Comparing methods with experiment: volume

### C18H12O4S4 (P-1)
| source | value | notes |
|---|---|---|
| r²SCAN+rVV10 | 10.64 Å³/atom | calculated |
| experiment | 11.15 Å³/atom | 170 K, diffraction |

### C16H8F6O6S2 (P-1)
| source | value | notes |
|---|---|---|
| r²SCAN+D4 | 11.13 Å³/atom | calculated |
| HSE06+D3 | 11.31 Å³/atom | calculated |
| r²SCAN+rVV10 | 10.89 Å³/atom | calculated |
| rVV10 | 11.13 Å³/atom | calculated |
| PET-OMAD-S+D3(BJ) (machine-learned potential) | 11.3 Å³/atom | calculated |
| r²SCAN+D3(BJ) | 11.08 Å³/atom | calculated |
| experiment | 11.34 Å³/atom | 100 K, diffraction |

### CdAu2F12 (C2/c)
| source | value | notes |
|---|---|---|
| DFT-r2SCAN | 14.6 Å³/atom | calculated |
| experiment | 14.52 Å³/atom | diffraction |

### RbCrUO6(OH)·H2O (P21/c)
| source | value | notes |
|---|---|---|
| DFT-r2SCAN | 14.5 Å³/atom | calculated |
| experiment | 14.31 Å³/atom | 296 K, diffraction |

### Ca3Cu2Zn2P4 (P-3m1)
| source | value | notes |
|---|---|---|
| DFT-PBE | 18.94 Å³/atom | calculated |
| DFT-r2SCAN | 18.62 Å³/atom | calculated |
| DFT-PBEsol | 18.11 Å³/atom | calculated |
| PET-MAD-S 1.6 (machine-learned potential) | 18.64 Å³/atom | calculated |
| DFT-HSE06 | 18.9 Å³/atom | calculated |
| HISS | 18.78 Å³/atom | calculated |
| vdW-DF2 | 20.39 Å³/atom | calculated |
| WC | 18.31 Å³/atom | calculated |
| experiment | 18.71 Å³/atom | diffraction |

### L10 PdHg
| source | value | notes |
|---|---|---|
| DFT (LDA) | 16.44 Å³/atom | calculated |
| DFT-r2SCAN | 17.53 Å³/atom | calculated |
| PET-OMAD-S (machine-learned potential) | 16.91 Å³/atom | calculated |
| r²SCAN+rVV10 | 17.17 Å³/atom | calculated |
| AM05 | 16.8 Å³/atom | calculated |
| DFT-PBEsol | 17.07 Å³/atom | calculated |
| SevenNet-0 (machine-learned potential) | 18.25 Å³/atom | calculated |
| DFT-PBE | 18.13 Å³/atom | calculated |
| experiment | 16.95 Å³/atom | diffraction |
| experiment | 16.95 Å³/atom | diffraction |
| experiment | 16.91 Å³/atom | diffraction |

### Ce2Si2O7 (P21/c)
| source | value | notes |
|---|---|---|
| r²SCAN+U | 14.13 Å³/atom | calculated |
| DFT-r2SCAN | 14.1 Å³/atom | calculated |
| experiment | 14.09 Å³/atom | 298 K, diffraction |

### SrAu2Ge2 (I4/mmm)
| source | value | notes |
|---|---|---|
| rev-vdW-DF2 | 22.79 Å³/atom | calculated |
| DFT (LDA) | 20.33 Å³/atom | calculated |
| TPSS | 22.45 Å³/atom | calculated |
| r²SCAN+rVV10 | 21.09 Å³/atom | calculated |
| DFT-PBE | 22.15 Å³/atom | calculated |
| DFT-r2SCAN | 21.45 Å³/atom | calculated |
| DFT-PBEsol | 21.65 Å³/atom | calculated |
| optPBE-vdW | 23.15 Å³/atom | calculated |
| experiment | 21.05 Å³/atom | diffraction |

### K3AlAs2 (P-1)
| source | value | notes |
|---|---|---|
| r²SCAN+rVV10 | 30.85 Å³/atom | calculated |
| experiment | 31.57 Å³/atom | diffraction |

### C3H8N4O2 (P21/c)
| source | value | notes |
|---|---|---|
| r²SCAN+rVV10 | 8.34 Å³/atom | calculated |
| experiment | 9.07 Å³/atom | 293 K, diffraction |

### C16H22Cl6F2N2Sn (P-1)
| source | value | notes |
|---|---|---|
| r²SCAN+rVV10 | 11.25 Å³/atom | calculated |
| experiment | 11.93 Å³/atom | 293 K, diffraction |

### K2CuTaSe4 (Fddd)
| source | value | notes |
|---|---|---|
| r²SCAN+rVV10 | 28.46 Å³/atom | calculated |
| DFT-HSE06 | 30.3 Å³/atom | calculated |
| DFT-r2SCAN | 29.53 Å³/atom | calculated |
| r²SCANh | 29.61 Å³/atom | calculated |
| experiment | 28.92 Å³/atom | 293 K, diffraction |

### BaCa2(CO3)2F2 (Cmcm)
| source | value | notes |
|---|---|---|
| DFT-r2SCAN | 13.22 Å³/atom | calculated |
| DFT-HSE06 | 13.45 Å³/atom | calculated |
| r²SCAN+rVV10 | 12.97 Å³/atom | calculated |
| experiment | 13.27 Å³/atom | diffraction |

### Rb3U3Ge2O13 (P-62c)
| source | value | notes |
|---|---|---|
| r²SCAN+U | 16.9 Å³/atom | calculated |
| experiment | 16.68 Å³/atom | 293 K, diffraction |

### Bi4MnS7 (C2/m)
| source | value | notes |
|---|---|---|
| DFT-r2SCAN | 24.83 Å³/atom | calculated |
| r²SCAN+rVV10 | 24.17 Å³/atom | calculated |
| DFT-PBE | 25.09 Å³/atom | calculated |
| experiment | 24.44 Å³/atom | 293 K, diffraction |

### KSi2P3 (C2/c)
| source | value | notes |
|---|---|---|
| HSE06+D3 | 21.49 Å³/atom | calculated |
| PBE0 | 22.67 Å³/atom | calculated |
| DFT (LDA) | 21.49 Å³/atom | calculated |
| DFT-HSE06 | 22.61 Å³/atom | calculated |
| revPBE | 23.76 Å³/atom | calculated |
| r²SCAN0 | 22.45 Å³/atom | calculated |
| DFT-PBE | 23.07 Å³/atom | calculated |
| optB86b-vdW | 22.45 Å³/atom | calculated |
| experiment | 22.44 Å³/atom | 296 K, diffraction |